Computed values

trigonal BaCu₂SnS₄ in P3₁21, T/K = 300 by DFT-r2SCAN → lattice thermal conductivity κL 1.9 W/m-K, lattice contribution to thermal conductivity in the isotopically pure limit 1.9 W/m-K, κ_lat (grain size 100 nm) 1.2 W/m-K, thermal diffusivity due to phonons 1.1 mm²/s, CV per unit volume 1.66 MJ/(m³ K), heat-capacity-weighted anharmonic linewidth-to-frequency ratio in percent 4.3
orthorhombic MgPd₃O₆ in Cmmm, T/K = 300 by DFT-r2SCAN → lattice contribution to the thermal conductivity parallel to a 27 W/m-K, lattice thermal conductivity κl in the b direction 20 W/m-K, lattice thermal conductivity along the c axis 32 W/m-K
tetragonal NiCoGaO₄ in P4₁22, T/K = 600 by r2SCAN+U → lattice contribution to the thermal conductivity parallel to a 20 W/m-K, lattice thermal conductivity κl in the b direction 20 W/m-K, lattice thermal conductivity along the c axis 20 W/m-K
MnCr2Se3S in Cm, at 300 K by DFT-r2SCAN → lattice thermal conductivity κL 4.2 W/m-K, lattice contribution to thermal conductivity in the isotopically pure limit 4.2 W/m-K, κ_lat (grain size 100 nm) 3.1 W/m-K, thermal diffusivity due to phonons 2.2 mm²/s, CV per unit volume 1.94 MJ/(m³ K), heat-capacity-weighted anharmonic linewidth-to-frequency ratio in percent 1.3
orthorhombic BaSrMgBi₂ in Cmc2₁, T/K = 300 by r2SCAN+rVV10 → lattice contribution to the thermal conductivity parallel to a 2.2 W/m-K, lattice thermal conductivity κl in the b direction 1.3 W/m-K, lattice thermal conductivity along the c axis 1.2 W/m-K
HfZrSeS5 in Pm, at 600 K by r2SCAN+rVV10 → lattice contribution to the thermal conductivity parallel to a 4.1 W/m-K, lattice thermal conductivity κl in the b direction 7.7 W/m-K, lattice thermal conductivity along the c axis 0.79 W/m-K
rhombohedral CeCr(BO₃)₂ in R3̄, T/K = 300 by r2SCAN+U → lattice thermal conductivity κL 6.8 W/m-K, lattice contribution to thermal conductivity in the isotopically pure limit 6.8 W/m-K, κ_lat (grain size 100 nm) 4.6 W/m-K, thermal diffusivity due to phonons 2.8 mm²/s, CV per unit volume 2.41 MJ/(m³ K), heat-capacity-weighted anharmonic linewidth-to-frequency ratio in percent 1.7
monoclinic LaV(PO₄)₂ in C2, T/K = 600 by r2SCAN+U → lattice contribution to the thermal conductivity parallel to a 1.7 W/m-K, lattice thermal conductivity κl in the b direction 2.3 W/m-K, lattice thermal conductivity along the c axis 1.5 W/m-K
Li2CaGeO4 in I-42m, at 600 K by DFT-r2SCAN → lattice thermal conductivity κL 3.7 W/m-K, lattice contribution to thermal conductivity in the isotopically pure limit 3.7 W/m-K, κ_lat (grain size 100 nm) 3.3 W/m-K, thermal diffusivity due to phonons 1.0 mm²/s, CV per unit volume 3.51 MJ/(m³ K), heat-capacity-weighted anharmonic linewidth-to-frequency ratio in percent 4.7
Ba3MgTa2O9 in P-3m1, at 600 K by DFT-r2SCAN → lattice thermal conductivity κL 3.2 W/m-K, lattice contribution to thermal conductivity in the isotopically pure limit 3.2 W/m-K, κ_lat (grain size 100 nm) 2.7 W/m-K, thermal diffusivity due to phonons 1.1 mm²/s, CV per unit volume 2.84 MJ/(m³ K), heat-capacity-weighted anharmonic linewidth-to-frequency ratio in percent 3.8
rhombohedral MgSi(BO₃)₂ in R3̄, T/K = 300 by DFT-r2SCAN → lattice thermal conductivity κL 25 W/m-K, lattice contribution to thermal conductivity in the isotopically pure limit 26 W/m-K, κ_lat (grain size 100 nm) 17 W/m-K, thermal diffusivity due to phonons 9.0 mm²/s, CV per unit volume 2.81 MJ/(m³ K), heat-capacity-weighted anharmonic linewidth-to-frequency ratio in percent 0.69
monoclinic ZrO₂ in P2₁/c, T/K = 300 by DFT-r2SCAN → lattice contribution to the thermal conductivity parallel to a 9.8 W/m-K, lattice thermal conductivity κl in the b direction 12 W/m-K, lattice thermal conductivity along the c axis 9.0 W/m-K; vs measured: thermal conductivity = 7.1 W/(m K) (monoclinic, ceramic, 298 K), thermal conductivity = 7.1 W/(m K) (monoclinic, ceramic, 298 K, undoped)
triclinic ZnCo₂SbO₆ in P1, T/K = 600 by r2SCAN+U → lattice thermal conductivity κL 3.1 W/m-K, lattice contribution to thermal conductivity in the isotopically pure limit 3.1 W/m-K, κ_lat (grain size 100 nm) 2.5 W/m-K, thermal diffusivity due to phonons 0.85 mm²/s, CV per unit volume 3.62 MJ/(m³ K), heat-capacity-weighted anharmonic linewidth-to-frequency ratio in percent 4.5
alpha-BaZn₂As₂, T/K = 300 by DFT-r2SCAN → lattice thermal conductivity κL 2.2 W/m-K, lattice contribution to thermal conductivity in the isotopically pure limit 2.2 W/m-K, κ_lat (grain size 100 nm) 1.6 W/m-K, thermal diffusivity due to phonons 1.3 mm²/s, CV per unit volume 1.72 MJ/(m³ K), heat-capacity-weighted anharmonic linewidth-to-frequency ratio in percent 1.9
orthorhombic Ba₂LaF₆ in Immm, T/K = 300 by DFT-r2SCAN → lattice thermal conductivity κL 3.0 W/m-K, lattice contribution to thermal conductivity in the isotopically pure limit 3.0 W/m-K, κ_lat (grain size 100 nm) 2.1 W/m-K, thermal diffusivity due to phonons 1.5 mm²/s, CV per unit volume 2.05 MJ/(m³ K), heat-capacity-weighted anharmonic linewidth-to-frequency ratio in percent 4.6
NaSnP in P63mc, at 600 K by r2SCAN+rVV10 → lattice contribution to the thermal conductivity parallel to a 2.3 W/m-K, lattice thermal conductivity κl in the b direction 2.3 W/m-K, lattice thermal conductivity along the c axis 0.77 W/m-K
4H-SnS2 in P63mc, at 600 K by r2SCAN+rVV10 → lattice thermal conductivity κL 5.3 W/m-K, lattice contribution to thermal conductivity in the isotopically pure limit 5.3 W/m-K, κ_lat (grain size 100 nm) 3.8 W/m-K, thermal diffusivity due to phonons 3.0 mm²/s, CV per unit volume 1.75 MJ/(m³ K), heat-capacity-weighted anharmonic linewidth-to-frequency ratio in percent 4.0
orthorhombic MnScGaS₄ in Pnma, T/K = 600 by DFT-r2SCAN → lattice thermal conductivity κL 1.7 W/m-K, lattice contribution to thermal conductivity in the isotopically pure limit 1.7 W/m-K, κ_lat (grain size 100 nm) 1.3 W/m-K, thermal diffusivity due to phonons 0.84 mm²/s, CV per unit volume 1.96 MJ/(m³ K), heat-capacity-weighted anharmonic linewidth-to-frequency ratio in percent 5.9
NiPtHfO6 in P42nm, at 300 K by r2SCAN+U → lattice thermal conductivity κL 6.8 W/m-K, lattice contribution to thermal conductivity in the isotopically pure limit 6.8 W/m-K, κ_lat (grain size 100 nm) 4.3 W/m-K, thermal diffusivity due to phonons 2.4 mm²/s, CV per unit volume 2.82 MJ/(m³ K), heat-capacity-weighted anharmonic linewidth-to-frequency ratio in percent 1.4
Ni2PdF8 in C2/m, at 300 K by r2SCAN+U → lattice contribution to the thermal conductivity parallel to a 5.1 W/m-K, lattice thermal conductivity κl in the b direction 6.3 W/m-K, lattice thermal conductivity along the c axis 4.5 W/m-K
T′-Pr₂CuO₄ in I4/mmm, T/K = 300 by DFT-r2SCAN → lattice contribution to the thermal conductivity parallel to a 8.9 W/m-K, lattice thermal conductivity κl in the b direction 8.9 W/m-K, lattice thermal conductivity along the c axis 4.3 W/m-K
orthorhombic LaHf₂F₁₁ in Ibam, T/K = 300 by DFT-r2SCAN → lattice contribution to the thermal conductivity parallel to a 1.3 W/m-K, lattice thermal conductivity κl in the b direction 1.2 W/m-K, lattice thermal conductivity along the c axis 0.76 W/m-K
MgCrV(PO4)2F2 in P-1, at 600 K by r2SCAN+U → lattice contribution to the thermal conductivity parallel to a 3.8 W/m-K, lattice thermal conductivity κl in the b direction 5.2 W/m-K, lattice thermal conductivity along the c axis 3.4 W/m-K
rhombohedral Mn₃PS₈ in R3̄m, T/K = 300 by r2SCAN+rVV10 → lattice thermal conductivity κL 32 W/m-K, lattice contribution to thermal conductivity in the isotopically pure limit 32 W/m-K, κ_lat (grain size 100 nm) 17 W/m-K, thermal diffusivity due to phonons 16 mm²/s, CV per unit volume 1.96 MJ/(m³ K), heat-capacity-weighted anharmonic linewidth-to-frequency ratio in percent 0.36
BaAgAuGeS4 in C2, at 300 K by r2SCAN+rVV10 → lattice contribution to the thermal conductivity parallel to a 0.98 W/m-K, lattice thermal conductivity κl in the b direction 0.91 W/m-K, lattice thermal conductivity along the c axis 1.3 W/m-K
breyite (CaSiO₃) in P1̄, T/K = 300 by DFT-r2SCAN → lattice contribution to the thermal conductivity parallel to a 2.8 W/m-K, lattice thermal conductivity κl in the b direction 2.8 W/m-K, lattice thermal conductivity along the c axis 2.8 W/m-K; vs measured: thermal conductivity = 4.03 W/(m K) (wollastonite, polycrystal, 298 K), thermal conductivity = 4.04 W/(m K) (wollastonite, 298 K)
rhombohedral ScF₃ in R3̄c, T/K = 300 by DFT-r2SCAN → lattice contribution to the thermal conductivity parallel to a 3.9 W/m-K, lattice thermal conductivity κl in the b direction 3.9 W/m-K, lattice thermal conductivity along the c axis 4.4 W/m-K; vs measured: ScF3 (Pm-3m): thermal conductivity = 9.6 W/(m K) (single crystal, 300 K, absolute steady-state axial heat flow)
Sr3GeO5 in P4/ncc, at 600 K by DFT-r2SCAN → lattice thermal conductivity κL 1.4 W/m-K, lattice contribution to thermal conductivity in the isotopically pure limit 1.4 W/m-K, κ_lat (grain size 100 nm) 1.4 W/m-K, thermal diffusivity due to phonons 0.57 mm²/s, CV per unit volume 2.53 MJ/(m³ K), heat-capacity-weighted anharmonic linewidth-to-frequency ratio in percent 8.0
rhombohedral Zn₃Al₂Te₆ in R3, T/K = 300 by r2SCAN+rVV10 → lattice contribution to the thermal conductivity parallel to a 4.6 W/m-K, lattice thermal conductivity κl in the b direction 4.6 W/m-K, lattice thermal conductivity along the c axis 5.0 W/m-K
orthorhombic Ba₄Mn₃O₁₀ in Cmce, T/K = 600 by r2SCAN+U → lattice contribution to the thermal conductivity parallel to a 2.1 W/m-K, lattice thermal conductivity κl in the b direction 1.3 W/m-K, lattice thermal conductivity along the c axis 1.8 W/m-K
orthorhombic GaCrSe₃ in Cmc2₁, T/K = 300 by r2SCAN+rVV10 → lattice thermal conductivity κL 11 W/m-K, lattice contribution to thermal conductivity in the isotopically pure limit 11 W/m-K, κ_lat (grain size 100 nm) 5.6 W/m-K, thermal diffusivity due to phonons 6.2 mm²/s, CV per unit volume 1.73 MJ/(m³ K), heat-capacity-weighted anharmonic linewidth-to-frequency ratio in percent 0.64
KTbGeS4 in P21, at 300 K by r2SCAN+rVV10 → lattice contribution to the thermal conductivity parallel to a 1.6 W/m-K, lattice thermal conductivity κl in the b direction 1.3 W/m-K, lattice thermal conductivity along the c axis 0.68 W/m-K